First-principles data

With DFT-r2SCAN, we obtain for Ni51Ta49 metallic glass (remark: a learned potential made the glass; not converged) a thermopower at 300 K of 1.1 μV/K.

With DFT-r2SCAN, we obtain for Cu4 O9 P2 (No. 62) a shear modulus of 44.1 GPa, a Young's modulus of 117 GPa, a Poisson ratio of 0.32, a density of 4.49 g/cm³, a hydrostatic bulk modulus of 102 GPa and a universal anisotropy index of 1.7.

With r2SCAN+rVV10, we obtain for F1 Na1 (No. 221) a volume of 11 Å³ per atom. In the lab, F1 Na1 (Fm-3m) shows a volume of 12.49 Å³/atom (341 K, diffraction).

Calculations on the (0001) surface of CaMoF6 (R-3) (ending in 3 F over Mo, from the bulk band edges) with DFT-HSE06 yield a surface ionization energy of 8.0 eV.